Calculated properties

At the PET-OMAD-S (machine-learned potential) level, K2HCl (space group P4/mmm, #123) shows an α_V/3 (300 K) of 18.56 ×10⁻⁶ K⁻¹, a Grüneisen parameter at 300 K of 0.680, an isobaric heat capacity at 300 K of 91.04 J/(mol K) and an entropy S at T = 298.15 K of 144.00 J/(mol K). At the a learned potential, harmonic, at constant volume, on a structure that the potential relaxed and DFT didn't level, Li2HfCl4F2 (space group I4/mmm, #139) shows a harmonic vibrational heat capacity at T = 298 K using a machine-learning force field (MLFF) of 197.1 J/(mol K). According to PBEsol, harmonic, CsNdHgSe3 (space group Cmcm, #63) has a vibrational entropy at 298 K (PBEsol) of 286.8 J/(mol K), a lowest phonon frequency at cell-doubling q-points (PBEsol, negative if imaginary) of 14 cm^-1, an ω_max(Γ) (PBEsol, no NAC) of 186 cm^-1, a PBEsol mean phonon frequency ⟨ω⟩ of 99 cm^-1, a ZPE (PBEsol) of 18.4 meV per atom and an upper bound over lower bound of the lowest phononic bandgap from DFT-PBEsol (taken as 1 without a gap) of 1. According to PBEsol, Sr2CuO3 (space group Immm, #71) has a min. optical phonon freq. at Γ (imag. as negative) of 119.8 cm^-1, an α_V/3 (300 K) of 12.21 ×10⁻⁶ K⁻¹, a Grüneisen parameter at 300 K of 1.530, an isobaric heat capacity at 300 K of 132.24 J/(mol K) and an entropy S at T = 298.15 K of 148.62 J/(mol K). According to r2SCAN, quasi-harmonic to first order, at constant pressure, with the electrons' part, if any, ThOsBN (space group P4/nmm) has a heat capacity at constant pressure at 300 K (r2SCAN) of 82.4 J/(mol K). At the r2SCAN, harmonic level, BaAgO2 (space group P4/mmm, #123) shows an upper bound over lower bound of the lowest forbidden phonon frequency range (DFT-r2SCAN, 1 if there is none) of 1, a ZPVE (r²SCAN) of 37.9 meV per atom, an entropy of lattice vibrations at 298 K at the r2SCAN level of 123.2 J/(mol K) and a constant-volume heat capacity at 298 K (r2SCAN, harmonic approximation) of 90.4 J/(mol K). According to PBEsol, harmonic, at constant volume, AlVO4 (space group Cmcm, #63) has a harmonic lattice specific heat at 298 K computed with the PBEsol functional of 102.6 J/(mol K). At the PBEsol level, RuAl (space group R-3m, #166) shows an α_V/3 (300 K) of 7.888 ×10⁻⁶ K⁻¹, a Grüneisen parameter at 300 K of 1.828, an isobaric heat capacity at 300 K of 45.88 J/(mol K) and an entropy S at T = 298.15 K of 51.42 J/(mol K). At the a learned potential, harmonic, at constant volume, on a structure that the potential relaxed and DFT didn't level, Ba2AuCdPb6 (space group Cm, #8) (element: Ba) shows a harmonic vibrational heat capacity at T = 298 K using a machine-learning force field (MLFF) of 247 J/(mol K). At the a learned potential, harmonic, at constant volume, on a structure that the potential relaxed and DFT didn't level, Ba5Zr5Ge2S19 (space group P2_1/m, #11) shows a harmonic vibrational heat capacity at T = 298 K using a machine-learning force field (MLFF) of 707 J/(mol K). At the PBEsol level, KI (space group Fm-3m, #225) (at 4 GPa) shows an isobaric heat capacity at 300 K of 49.56 J/(mol K) and an entropy S at T = 298.15 K of 92.76 J/(mol K). Experimentally, KI (Fm-3m) at ambient pressure has a heat capacity of 13.16 cal/(mol K) (298 K) and a standard entropy of 106.32 J/(mol K) (298.15 K). According to PET-OMAD-S (machine-learned potential), zircon-type YPO4 has a min. optical phonon freq. at Γ (imag. as negative) of 110.0 cm^-1, an α_V/3 (300 K) of 4.645 ×10⁻⁶ K⁻¹, a CTE perpendicular to c at 300 K of 4.215 ×10⁻⁶ K⁻¹, a linear thermal expansivity along c at 300 K of 5.505 ×10⁻⁶ K⁻¹, a Grüneisen parameter at 300 K of 0.822 and an isobaric heat capacity at 300 K of 101.22 J/(mol K). When YPO4 (I41/amd) is measured, the linear thermal expansion coefficient is 5.4 10⁻⁶/K (xenotime, high-temperature XRD), the linear thermal expansion coefficient is 5.7 10⁻⁶/K (zircon, 298 to 1273 K, dilatometer), the linear thermal expansion coefficient is 6 10⁻⁶/K (zircon, along c, 293 to 1293 K, high-temperature XRD) and the heat capacity is 99.24 J/(mol K) (298.15 K, experimental value quoted from Gavrichev et al. 2010). At the PBEsol, quasi-harmonic to first order, at constant pressure level, AgScTi2Te6 (space group P-31m, #162) shows an isobaric heat capacity C_p at 300 K (PBEsol) of 249 J/(mol K). At the a learned potential, quasi-harmonic to first order, at constant pressure, on a structure that the potential relaxed and DFT didn't level, Sm2WSiO8 (space group I-4m2, #119) shows a heat capacity at constant pressure at 300 K by a learned potential of 221 J/(mol K). According to self-consistent phonons (a learned potential corrected by r2SCAN, on DFT's structure as the potential relaxed it when warm), ZnSb2O6 (space group P4_2/mnm, #136) (temperature: 300) has a S_vib (300 K, SCPH, r2SCAN-corrected MLIP) of 156.6 J/(mol K), a temperature above which the structure is dynamically stable by SCPH with a machine-learning potential corrected to r2SCAN of 0.0 K and a lattice anharmonicity σ at 300 K (SCPH with an r²SCAN-corrected force field, zero-point effects omitted) of 0.17. At the a learned potential, harmonic, on a structure that the potential relaxed and DFT didn't level, Li2WO4·H2O (space group P2_1, #4) shows an upper edge divided by lower edge of the lowest-frequency gap in the phonon spectrum computed with a machine-learning force field (1 without a gap) of 1.02, a zero-point energy from a machine-learned potential of 123.1 meV per atom and a MLIP vibrational entropy S_vib at 298 K of 181 J/(mol K). At the PET-OMAD, anharmonic (SCPH), at 300 K, on a structure that the potential relaxed and DFT didn't level, MgNbNi2Sb2 (space group P-4m2, #115) (temperature: 300) shows a MLIP-based SCPH volume V at T = 300 K of 17.88 Å³/atom and a MLP-based SCPH phonon entropy S_ph at 300 K of 191.4 J/(mol K). At the PET-OMAD-S (machine-learned potential) level, ordered ZnS0.5Te0.5 (space group P3m1, #156) shows an entropy S at T = 298.15 K of 72.14 J/(mol K). At the PET-OMAD-S (machine-learned potential) level, α-GeTe (at 3 GPa) shows an entropy S at T = 298.15 K of 85.16 J/(mol K). Experimentally, GeTe (R3m) at ambient pressure has a standard entropy of 89.2 J/(mol K) (298 K). At the PET-OMAD-S (machine-learned potential) level, ordered GaP0.5Sb0.5 (space group P3m1, #156) shows an entropy S at T = 298.15 K of 66.58 J/(mol K). At the a learned potential, harmonic, on a structure that the potential relaxed and DFT didn't level, NiSb2 (space group Pa-3, #205) shows an upper edge divided by lower edge of the lowest-frequency gap in the phonon spectrum computed with a machine-learning force field (1 without a gap) of 1.06, a zero-point energy from a machine-learned potential of 28.8 meV per atom and a MLIP vibrational entropy S_vib at 298 K of 105.6 J/(mol K). According to PBEsol, quasi-harmonic to first order, at constant pressure, with the electrons' part, if any, Zr2Co (space group I4/mcm, #140) has an isobaric heat capacity C_p at 300 K (PBEsol) of 75.3 J/(mol K). At the PBEsol level, ordered Cd0.5Zn0.5Te (space group R3m, #160) shows a min. optical phonon freq. at Γ (imag. as negative) of 33.41 cm^-1, an α_V/3 (300 K) of 7.360 ×10⁻⁶ K⁻¹, a Grüneisen parameter at 300 K of 0.763, an isobaric heat capacity at 300 K of 48.68 J/(mol K) and an entropy S at T = 298.15 K of 88.36 J/(mol K). According to PET-OMAD-S (machine-learned potential), hexagonal close-packed Lu has a min. optical phonon freq. at Γ (imag. as negative) of 65.85 cm^-1, an α_V/3 (300 K) of 9.966 ×10⁻⁶ K⁻¹, a CTE perpendicular to c at 300 K of 8.380 ×10⁻⁶ K⁻¹, a linear thermal expansivity along c at 300 K of 13.14 ×10⁻⁶ K⁻¹, a Grüneisen parameter at 300 K of 0.941 and an isobaric heat capacity at 300 K of 24.80 J/(mol K). When it is measured, the linear thermal expansion coefficient is 9.9 10⁻⁶/K (hcp, 297 K, polycrystal average), the linear thermal expansion coefficient is 4.8 10⁻⁶/K (in the basal plane, 295 K, CRC Handbook rare-earth table), the linear thermal expansion coefficient is 20 10⁻⁶/K (A3 (hP2), single crystal, along c, 297 K), the Grüneisen parameter is 1.15 (hcp) and the heat capacity is 27.1 J/(mol K) (hexagonal, 298 K).